Computed values

| Crystal | Symmetry | Case | experimental value | Method | Remark | Result |
|---|---|---|---|---|---|---|
| NaCdSb | Pnma | - | - | r2SCAN + spin-orbit coupling | The undoped crystal's own electrons and holes change the coefficient by 10 μV/K or more up to 10¹⁸ per cm³ at 300 K, up to 10¹⁹ at 600 K and up to 10²⁰ at 900 K, and the second set's often at heavier doping and lower temperature too. Those values, of which some even have their sign reversed, hang on the gap, and on giving electrons and holes the same relaxation time. r2SCAN usually makes a gap too narrow. HSE06 gives these bands a gap of 0.43 eV | undoped Seebeck coefficient (a, 300 K) 513 μV/K; undoped Seebeck coefficient (a, 600 K) 316 μV/K; undoped Seebeck coefficient (a, 900 K) 208 μV/K; undoped Seebeck coefficient (b, 300 K) -400 μV/K; undoped Seebeck coefficient (b, 600 K) -260 μV/K; undoped Seebeck coefficient (b, 900 K) -202 μV/K |
| rhombohedral RbLi₂As | R3m, No. 160 | - | - | PBEsol | - | shear modulus (Hill average) 8.51 GPa; Young's modulus (Hill average) 22.41 GPa; elastic constant C11 61.91 GPa; elastic constant C12 9.45 GPa; elastic constant C13 0.60 GPa; elastic constant C33 42.74 GPa |
| tetragonal CuGaSnSe₄ | I4̄, No. 82 | - | CuGaSnSe4 (tetragonal): band gap 1.42 eV | DD-RSH-CAM with spin-orbit coupling | - | calculated band gap 1.67 eV |
| scheelite-type ScVO4 | I41/a | - | - | r²SCAN | - | elastic constant (C16) 34.0 GPa |
| orthorhombic Sc₂TiO₅ | Cmc2₁, No. 36 | n-type carriers | - | r2SCAN + spin-orbit coupling | - | Seebeck coefficient at 600 K (doping 1e+18 per cm³) -787 μV/K; Seebeck coefficient at 600 K (doping 1e+19 per cm³) -589 μV/K; Seebeck coefficient at 600 K (doping 1e+20 per cm³) -391 μV/K; Seebeck coefficient at 600 K (doping 1e+21 per cm³) -193 μV/K |
| cubic RbGaH₄ | F4̄3m, No. 216 | +0.5% isotropic strain within the (111) plane | - | PBEsol | - | static dielectric constant 5.8 |
| monoclinic InAtBr₂ | C2/m, No. 12 | - | - | r2SCAN+rVV10 | - | volume 35.0 Å³ per atom |
| ScSbTe | Pnma | - | - | r2SCAN+rVV10 | - | density 6.47 g/cm³; energy above competing phases 65 meV/atom; cohesive energy 4.16 eV/atom |
| monoclinic TlIn₄Cl₂Br₃ | C2/m, No. 12 | - | - | r2SCAN+rVV10 | doubtful | mean electron effective mass 0.28 electron masses |
| hexagonal RbNaSeO₄ | P6₃, No. 173 | - | - | r²SCAN | - | hole mass (in the ab plane) 27 m_e; hole mass (along c) 5.5 m_e |
| monoclinic C₉H₁₁NO₄S | P2₁, No. 4 | - | - | r2SCAN+rVV10 | - | nearest neighbours (H–N) 1.02 Å; nearest neighbours (C–H) 1.08 Å; nearest neighbours (C–O) 1.21 Å; nearest neighbours (C–C) 1.39 Å; nearest neighbours (O–S) 1.44 Å |
| cubic SrMg(110)/orthorhombic InGaN₂(100) [wurtzite (11-20)] stack | - | - | - | r2SCAN+rVV10 | this method failed a lab check: work of separation | work of separation 2.03 J/m² |
| Pb4Fe3O8Cl | P4/mmm | at 3 GPa | Pb4Fe3O8Cl (P4/mmm) at ambient pressure: ordered moment 3.94 μB (for Fe, 10 K, neutron powder diffraction) | r²SCAN | - | density of states within about 0.4 eV of the Fermi level 0.172 states/eV per atom; spin polarisation near the Fermi level -62.39 %; largest spin moment on one atom 4.087 μB |
| rhombohedral NbAl₃₁Sb₈As₂₄ | R3m, No. 160 | - | - | r2SCAN+rVV10 | - | formation energy -0.45 eV per atom |
| tetragonal Sc₅CuAu₄ | P4/mmm, No. 123 | - | - | r²SCAN | - | elastic constant (C11) 152 GPa; elastic constant (C12) 89.3 GPa; elastic constant (C13) 92.6 GPa; elastic constant (C33) 152 GPa; elastic constant (C44) 55.0 GPa; elastic constant (C66) 54.5 GPa |
| TiSi₂(001) [Cmcm]/cubic InSb(110) stack | - | - | - | r2SCAN+rVV10 | this method failed a lab check: work of separation | work of separation 1.11 J/m² |
| tetragonal GdBiCu₂O₂S₂ | P4mm, No. 99 | - | - | r²SCAN | - | distance to the next valence band of its spin 0.00 eV |
| monoclinic KCu₃Te₂ | C2/m, No. 12 | point defect F_Te, on the 4i (0.48, 0, 0.75) site | - | r2SCAN with HSE06 band edges | - | transition level above valence band (+1/-1) 0.23 eV; transition level below conduction band (+1/-1) 1.13 eV |
| orthorhombic YNb₄N₆ | Cmcm, No. 63 | - | - | r²SCAN | - | volume 11.3 Å³ per atom |
| HoCu4Ag | F-43m | - | - | r²SCAN | - | interband ε2 (3 eV) 9.1; interband ε2 (5 eV) 5.5 |
| tetragonal V₈N | P4₂/mnm, No. 136 | (101) slab | - | r²SCAN | - | surface energy 3.03 J/m² |
| monoclinic C₇H₇MgNO₆ | C2/c, No. 15 | n-type carriers | - | r2SCAN + spin-orbit coupling | - | Seebeck coefficient at 300 K (doping 1e+18 per cm³) -681 μV/K; Seebeck coefficient at 300 K (doping 1e+19 per cm³) -483 μV/K; Seebeck coefficient at 300 K (doping 1e+20 per cm³) -288 μV/K; Seebeck coefficient at 300 K (doping 1e+21 per cm³) -121 μV/K |
| monoclinic calcium titanium silicate | C2/c, No. 15 | - | - | r²SCAN | - | isochoric specific heat at 298 K 0.710 J/(g K) |
| tetragonal YBiV₂O₈ | I4̄m2, No. 119 | at 300 kelvin | - | r²SCAN | - | lattice thermal conductivity (a) 3.0 W/(m K); lattice thermal conductivity (b) 3.0 W/(m K); lattice thermal conductivity (c) 4.1 W/(m K) |